First-principles data

GaZn2Sc3 (110) in P4/mmm, 7.0 Å thin film; PBEsol; calculated electronic band gap 0.00 eV
EuZn5 in P6/mmm; r2SCAN; calculated electronic band gap 0.00 eV
Ba7PdB6O18 in R-3; r2SCAN; calculated electronic band gap 1.97 eV
HfAgSb in P4/nmm; r2SCAN; calculated electronic band gap 0.00 eV
NbSbO4 in Pnna; HSE06; calculated electronic band gap 3.56 eV; vs experiment: NbSbO4 (Pna21): band gap = 3.1 eV (powder, diffuse reflectance)
SrMo2O4(AsO4)2 in P21/c; HSE06; calculated electronic band gap 4.34 eV
Pu3LiBr8 in R-3m; r2SCAN+rVV10; calculated electronic band gap 0.00 eV
IrFeSrP2 in I-4m2; r2SCAN; calculated electronic band gap 0.00 eV